Computed values

Within DFT (r2SCAN), K2B4O5(OH)4 (Pbcn) is found to have a bulk over shear modulus of 2.11, a longitudinal sound speed of 4.87 km/s, a transverse sound speed of 2.62 km/s, a mean sound speed of 2.93 km/s, a Debye temperature of 395 K and a minimum lattice thermal conductivity of 1.2 W/(m K).
Within DFT (r2SCAN), Ag9BS6 (P1) is found to have a bulk over shear modulus of 3.93, a longitudinal sound speed of 3.42 km/s, a transverse sound speed of 1.49 km/s, a mean sound speed of 1.69 km/s, a Debye temperature of 189 K and a minimum lattice thermal conductivity of 0.51 W/(m K).
Within DFT (r2SCAN), Y6NiAs2 (P-62m) (remark: metallic, and in good metals electrons carry most of the heat) is found to have a bulk over shear modulus of 1.75, a longitudinal sound speed of 4.66 km/s, a transverse sound speed of 2.66 km/s, a mean sound speed of 2.95 km/s, a Debye temperature of 302 K and a minimum lattice thermal conductivity of 0.65 W/(m K).
C26H32N2NiO2S4 (P-1) was studied in r²SCAN+rVV10, where its bulk over shear modulus equals 2.61, its longitudinal sound speed equals 3.49 km/s, its transverse sound speed equals 1.76 km/s, its mean sound speed equals 1.97 km/s, its Debye temperature equals 276 K and its minimum lattice thermal conductivity equals 0.87 W/(m K).
Zr3TaFe4 (P4/mmm) was studied in DFT (r2SCAN) (remark: metallic, and in good metals electrons carry most of the heat), where its bulk over shear modulus equals 2.48, its longitudinal sound speed equals 5.10 km/s, its transverse sound speed equals 2.61 km/s, its mean sound speed equals 2.93 km/s, its Debye temperature equals 348 K and its minimum lattice thermal conductivity equals 0.92 W/(m K).
Within DFT (r2SCAN), SrMg2Al2 (I4/mmm) (remark: metallic, and in good metals electrons carry most of the heat) is found to have a bulk over shear modulus of 1.77, a longitudinal sound speed of 5.46 km/s, a transverse sound speed of 3.10 km/s, a mean sound speed of 3.44 km/s, a Debye temperature of 347 K and a minimum lattice thermal conductivity of 0.74 W/(m K).
V4Ru5Ir (C2/m) was studied in DFT (r2SCAN) (remark: metallic, and in good metals electrons carry most of the heat), where its bulk over shear modulus equals 2.25, its longitudinal sound speed equals 6.40 km/s, its transverse sound speed equals 3.38 km/s, its mean sound speed equals 3.78 km/s, its Debye temperature equals 472 K and its minimum lattice thermal conductivity equals 1.3 W/(m K).
Experiment gives PbSe (Fm-3m) a mean speed of sound of 1.805 km/s (polycrystal, 295 K, ultrasonic pulse-echo). Experiment gives PbSe (NaCl type, Fm-3m) a longitudinal speed of sound of 3220 m/s and a transverse speed of sound of 1760 m/s. Experiment gives PbSe (cubic, Fm-3m) a Debye temperature of 138 K (single crystal). PbSe (Cm) was studied in r²SCAN+rVV10, where its bulk over shear modulus equals 3.23, its longitudinal sound speed equals 2.34 km/s, its transverse sound speed equals 1.10 km/s, its mean sound speed equals 1.24 km/s, its Debye temperature equals 119 K and its minimum lattice thermal conductivity equals 0.26 W/(m K).
Within r²SCAN+rVV10, MnV2Se4S2 (R3m) (remark: metallic, and in good metals electrons carry most of the heat) is found to have a bulk over shear modulus of 1.77, a longitudinal sound speed of 3.78 km/s, a transverse sound speed of 2.15 km/s, a mean sound speed of 2.39 km/s, a Debye temperature of 263 K and a minimum lattice thermal conductivity of 0.61 W/(m K).
Sr4InSi3 (Pmm2) was studied in DFT (r2SCAN) (remark: metallic, and in good metals electrons carry most of the heat), where its bulk over shear modulus equals 1.33, its longitudinal sound speed equals 4.66 km/s, its transverse sound speed equals 2.86 km/s, its mean sound speed equals 3.15 km/s, its Debye temperature equals 302 K and its minimum lattice thermal conductivity equals 0.60 W/(m K).
Within DFT (r2SCAN), Sc3AuAl3Ge2 (P-62m) (remark: metallic, and in good metals electrons carry most of the heat) is found to have a bulk over shear modulus of 1.94, a longitudinal sound speed of 5.50 km/s, a transverse sound speed of 3.04 km/s, a mean sound speed of 3.38 km/s, a Debye temperature of 385 K and a minimum lattice thermal conductivity of 0.94 W/(m K).
Within DFT (r2SCAN), Pt2AgIn (P4/mmm) (remark: metallic, and in good metals electrons carry most of the heat) is found to have a bulk over shear modulus of 3.00, a longitudinal sound speed of 4.05 km/s, a transverse sound speed of 1.95 km/s, a mean sound speed of 2.19 km/s, a Debye temperature of 255 K and a minimum lattice thermal conductivity of 0.68 W/(m K).
ScMgB (P-3m1) was studied in DFT (r2SCAN) (remark: metallic, and in good metals electrons carry most of the heat), where its bulk over shear modulus equals 1.34, its longitudinal sound speed equals 7.59 km/s, its transverse sound speed equals 4.64 km/s, its mean sound speed equals 5.12 km/s, its Debye temperature equals 597 K and its minimum lattice thermal conductivity equals 1.4 W/(m K).
Y2RhAu (Amm2) was studied in DFT (r2SCAN) (remark: metallic, and in good metals electrons carry most of the heat), where its bulk over shear modulus equals 3.14, its longitudinal sound speed equals 3.93 km/s, its transverse sound speed equals 1.86 km/s, its mean sound speed equals 2.09 km/s, its Debye temperature equals 221 K and its minimum lattice thermal conductivity equals 0.54 W/(m K).
Sc9ZrAl2 (P4/mmm) was studied in DFT (r2SCAN) (remark: metallic, and in good metals electrons carry most of the heat), where its bulk over shear modulus equals 1.80, its longitudinal sound speed equals 5.75 km/s, its transverse sound speed equals 3.25 km/s, its mean sound speed equals 3.61 km/s, its Debye temperature equals 380 K and its minimum lattice thermal conductivity equals 0.85 W/(m K).
GaAl2Sb3 (Cc) was studied in r²SCAN+rVV10, where its bulk over shear modulus equals 1.73, its longitudinal sound speed equals 4.65 km/s, its transverse sound speed equals 2.65 km/s, its mean sound speed equals 2.95 km/s, its Debye temperature equals 286 K and its minimum lattice thermal conductivity equals 0.59 W/(m K).
Within DFT (r2SCAN), MnPd5Pt6 (Immm) (remark: metallic, and in good metals electrons carry most of the heat) is found to have a bulk over shear modulus of 3.31, a longitudinal sound speed of 4.34 km/s, a transverse sound speed of 2.02 km/s, a mean sound speed of 2.27 km/s, a Debye temperature of 274 K and a minimum lattice thermal conductivity of 0.76 W/(m K).
Ga4GeSb2Te (I-42m) was studied in r²SCAN+rVV10, where its bulk over shear modulus equals 1.63, its longitudinal sound speed equals 4.28 km/s, its transverse sound speed equals 2.49 km/s, its mean sound speed equals 2.76 km/s, its Debye temperature equals 273 K and its minimum lattice thermal conductivity equals 0.57 W/(m K).
epsilon-TiH2 (I4/mmm) was studied in DFT (r2SCAN) (remark: metallic, and in good metals electrons carry most of the heat), where its bulk over shear modulus equals 6.23, its longitudinal sound speed equals 6.81 km/s, its transverse sound speed equals 2.48 km/s, its mean sound speed equals 2.81 km/s, its Debye temperature equals 436 K and its minimum lattice thermal conductivity equals 1.8 W/(m K).
Within DFT (r2SCAN), Ca3Ga2Al3 (P6_3/mmc) (remark: metallic, and in good metals electrons carry most of the heat) is found to have a bulk over shear modulus of 1.53, a longitudinal sound speed of 5.61 km/s, a transverse sound speed of 3.32 km/s, a mean sound speed of 3.68 km/s, a Debye temperature of 387 K and a minimum lattice thermal conductivity of 0.85 W/(m K).
TiWMn (I4mm) was studied in DFT (r2SCAN) (remark: metallic, and in good metals electrons carry most of the heat), where its bulk over shear modulus equals 1.95, its longitudinal sound speed equals 5.87 km/s, its transverse sound speed equals 3.24 km/s, its mean sound speed equals 3.61 km/s, its Debye temperature equals 446 K and its minimum lattice thermal conductivity equals 1.2 W/(m K).
Pt7Ge2Sb (I4/mmm) was studied in DFT (r2SCAN) (remark: metallic, and in good metals electrons carry most of the heat), where its bulk over shear modulus equals 3.81, its longitudinal sound speed equals 4.07 km/s, its transverse sound speed equals 1.79 km/s, its mean sound speed equals 2.02 km/s, its Debye temperature equals 236 K and its minimum lattice thermal conductivity equals 0.65 W/(m K).
Within r²SCAN+rVV10, Sr6Sn2NS (Fm-3m) (remark: metallic, and in good metals electrons carry most of the heat) is found to have a bulk over shear modulus of 1.54, a longitudinal sound speed of 4.29 km/s, a transverse sound speed of 2.53 km/s, a mean sound speed of 2.80 km/s, a Debye temperature of 264 K and a minimum lattice thermal conductivity of 0.52 W/(m K).
Within DFT (r2SCAN), Rb2KAlF6 (Fm-3m) is found to have a bulk over shear modulus of 2.08, a longitudinal sound speed of 4.54 km/s, a transverse sound speed of 2.46 km/s, a mean sound speed of 2.74 km/s, a Debye temperature of 323 K and a minimum lattice thermal conductivity of 0.82 W/(m K).